According to r²SCAN, the (121) surface of olivine-type Mg2SiS4 (S-terminated, with 2 S beneath) has an energy of occupied surface states above the valence band maximum of 0.46 eV, an E_CBM − ESS (lowest unoccupied surface state) of 0.32 eV and an azimuthally averaged tensile surface stress of 0.6 N/m.

At the r²SCAN level, Ti7Al (space group Fm-3m) shows a reflectance at a wavelength of 450 nm of 51 %, a reflectance at a wavelength of 550 nm of 51 %, a reflectance at a wavelength of 633 nm of 55 % and a reflectance at a wavelength of 650 nm of 55 %.

At the r²SCAN level, SrAgAs (space group P63/mmc) shows an atomic volume of 24.9 Å³/atom. Measurements on SrAgAs (P63/mmc) find a volume of 24.55 Å³/atom (diffraction).

At the r2SCAN+rVV10 level, Tl2KBrF2 (space group P21/m) shows a mean Bader charge on potassium atoms of 0.87 e, a mean Bader charge on thallium atoms of 0.73 e, a mean Bader charge on bromine atoms of -0.72 e and a mean Bader charge on fluorine atoms of -0.80 e.

According to HSE, Ni4Pt3Fe6Mn (space group P4mm) has a ΔHf of -0.34 eV per atom.

At the r2SCAN+U and HSE06 level, VTaZrO6 (space group P42nm) shows a total (electronic + ionic) dielectric constant of 36.4.

At the r²SCAN level, Ga6IrY2 (space group C2/m) shows a L* value of 78, an a* value of 0.00, a b* (CIELAB color) of 2 and a C*ab of 2.

At the r2SCAN with HSE06 band edges level, P replacing Si in paracelsian-type Ga2SrSi2O8 (Wyckoff position 4e at (0.45, 0.7, 0.06)) (remark: further charges may be stable) shows a donor level (0/+) above Ev of 5.06 eV and a donor level (0/+) below Ec of 0.91 eV.

At the DD-RSH-CAM level, F vacancy in Bi(BF4)3 (space group P63/m) (site 6h at 0.02 0.47 0.25) shows a donor level (0/+) above Ev of 8.39 eV and a donor level (0/+) below Ec of 3.27 eV.

At the HSE level, Ti2CaO4 (space group Cmcm) shows a DOS within ~0.4 eV of EF of 0.059 states/eV per atom.

At the r2SCAN shifted to the HSE06 gap+SOC level, RbBiZnF6 (space group P-31c) shows an ordinary refractive index at 589 nm of 1.58 and a refractive index nc at 589 nm of 1.53.

According to r²SCAN, the (100) surface of GaPtNb6 (space group I4/mmm) (7.1-Å-thick slab) has a DOS within ~0.2 eV of EF of 1.143 states/eV per atom.